Computed values

- Sn2Mg2YLi (No. 164): DFT (r2SCAN) calculated band gap 0.00 eV
- ZnThN2 (Pna21): hybrid DFT (HSE06) calculated band gap 1.63 eV
- LiTi2 (No. 139): DFT (LDA) calculated band gap 0.00 eV
- wurtzite BP (P63mc), +2.4% biaxial strain in the (11-20) plane, other dimensions held: GW (G0W0 from PBE) calculated band gap 1.72 eV; vs lab value: unstrained BP (F-43m): band gap 2.1 eV (indirect)
- Ga2KI3Br4 (No. 1): evGW0 calculated band gap 5.61 eV
- NiTb2BaO5 (No. 71): DFT (r2SCAN) (remark: 4f levels left out) calculated band gap 2.15 eV
- Al6P2As3Sb (No. 8): hybrid DFT (HSE06) calculated band gap 2.13 eV
- WMoN2 (P3m1), +1.5% biaxial strain in the (0001) plane, other dimensions held: DFT (r2SCAN) calculated band gap 0.00 eV
- Pb2BO3F (No. 8): G0W0 with spin-orbit coupling calculated band gap 5.04 eV
- boron nitride (No. 160): DFT (PBE) calculated band gap 4.34 eV; vs lab value: BN (adamantine): band gap 6.5 eV (300 K)
- fluorite-type lanthanum dihydride, biaxially strained by +3% in the (001) plane, cell otherwise fixed: DFT (PBEsol) calculated band gap 0.00 eV; vs lab value: unstrained LaH2 (Fm-3m): band gap 0 eV (a metal, no gap)
- CsNaIn2Te4 (P4/nbm): hybrid DFT (HSE06) calculated band gap 1.49 eV
- SnHfS4, two-dimensional (2D) nanosheet, in the TiSnS4 lattice: DFT (PBE) calculated band gap 0.19 eV
- V2CN (No. 123): DFT (r2SCAN) calculated band gap 0.00 eV
- K4ZnAs2 (R-3m): HSEsol calculated band gap 1.37 eV
- LaCuNb2O7 (P4/mmm): hybrid DFT (HSE06) calculated band gap 1.45 eV